We ran HSE06@PBE on anti-CdCl2-type Cs2O (P = 1.5 GPa) and found that its computed band gap is 2.9 eV. When Cs2O (R-3m) at ambient pressure is measured, the band gap is 2.0 eV.
We ran PBE on AlSb [F-43m] (+3% biaxial strain in the (110) plane, other dimensions held) and found that its computed band gap is 0.7 eV. As measured, unstrained AlSb (F-43m) has a band gap of 1.6 eV.
We ran PBE on cubic AlP (under biaxial strain of -1.6% in the (001) plane) and found that its computed band gap is 1.5 eV. Measurements on unstrained AlP (F-43m) find a band gap of 2.45 eV (300 K, indirect).
When Tl3Y2Br9 [P-3m1] is calculated with HSE06, the computed band gap is 4.3 eV.
When Lu2O2(SeO3) [Cc, no. 9] is calculated with r2SCAN+rVV10, the computed band gap is 3.5 eV.
We ran HSEsol on AgBr2 [R-3m] and found that its computed band gap is 2.1 eV.
When Cs3LaF6 [R-3, no. 148] is calculated with HSE06, the computed band gap is 7.7 eV.
When Cu2GaBSe4 [I-4, no. 82] is calculated with HSE06, the computed band gap is 2.1 eV.
We ran HSE06@PBE on rock-salt SrSe (under biaxial strain of -1.5% in the (001) plane) and found that its computed band gap is 3.0 eV. When unstrained SrSe (NaCl type, Fm-3m) is measured, the optical gap is 3.73 eV (300 K, absorption edge).
We ran HSE06 on PbSi3O8 [Immm] and found that its computed band gap is 3.9 eV.
When MgAl2O4 spinel [Fd-3m, no. 227] is calculated with DD-r2SCANH, the computed band gap is 9.3 eV.
When KPd2In [Pnma] (no spin) is calculated with r2SCAN, the computed band gap is 0.0 eV.
When CaCN2 [R-3m] is calculated with HSE06, the computed band gap is 4.9 eV.
When CsLu3O5 [Pmmm, no. 47] is calculated with HSE06, the computed band gap is 5.4 eV.
We ran PW91 on HfC2 [P6/mmm, no. 191] and found that its computed band gap is 0.0 eV.
When Ba2PI [R-3m] is calculated with HSEsol, the computed band gap is 1.8 eV.
We ran r2SCAN+rVV10 on UB2O6 [C2, no. 5] and found that its computed band gap is 2.8 eV.
We ran r2SCAN on WTi3 [P4/mmm, no. 123] and found that its computed band gap is 0.0 eV.
When Dy4Ir7Sn6 [I4mm, no. 107] is calculated with r2SCAN (remark: 4f levels left out), the computed band gap is 0.0 eV.
We ran optB88-vdW on SiSn [Pm-3m, no. 221] and found that its computed band gap is 0.0 eV.
When Ge5Sn [I-4m2] is calculated with PBEsol, the computed band gap is 0.0 eV.
When KAlSiS4 [I-4] is calculated with HSEsol, the computed band gap is 5.0 eV.
We ran HSE06 on InP (+1.5% [001] uniaxial strain) and found that its computed band gap is 1.4 eV. In experiments on unstrained InP (cubic (-43m), F-43m), the band gap is 1.35 eV.
We ran HSE06 on Bi3O3(OH)F2 [P1] and found that its computed band gap is 4.3 eV.